Calculated properties

PET-MAD-S 1.6 (machine-learned potential) run on rhombohedral Y2Zr3Zn2 (#160) finished: bulk modulus K = 68 GPa
r²SCAN run on monoclinic NaAlTe2 (#5) finished: bulk modulus K = 10 GPa
r²SCAN run on tetragonal La5SnGe2 (#140) finished: bulk modulus K = 46 GPa
r²SCAN+U run on szmikite (MnSO4·H2O) finished: bulk modulus K = 47 GPa
r²SCAN run on Cd2HgO3 (Imm2) finished: bulk modulus K = 103 GPa
r²SCAN run on cubic ScIr3B (#221) finished: bulk modulus K = 257 GPa
r²SCAN run on tetragonal TmPt8 (#139) finished: bulk modulus K = 235 GPa
r²SCAN+rVV10 run on orthorhombic CaGa4Se7 (#31) finished: bulk modulus K = 24 GPa
HSE06 run on Ti2CuAl3 (R-3m) finished: bulk modulus K = 124 GPa
r²SCAN+rVV10 run on monoclinic YSc2SbTe3 (#11) finished: bulk modulus K = 46 GPa
r²SCAN run on rhombohedral Mg2Hf2Rh3 (#166) finished: bulk modulus K = 115 GPa
r²SCAN+rVV10 run on Zn2PN3 (Cmc21) finished: bulk modulus K = 200 GPa
r²SCAN run on cubic Nb6RhSn (#200) finished: bulk modulus K = 187 GPa
vdW-DF2 run on La2Zr2O7 pyrochlore finished: bulk modulus K = 147 GPa; vs expt.: bulk modulus = 168 GPa (powder, synchrotron XRD in a diamond anvil cell)
PET-OMat-S (machine-learned potential) run on monoclinic Mg6S4SeTe (#8) finished: bulk modulus K = 48 GPa
r²SCAN run on orthorhombic Sr5TaN5 (#57) finished: bulk modulus K = 80 GPa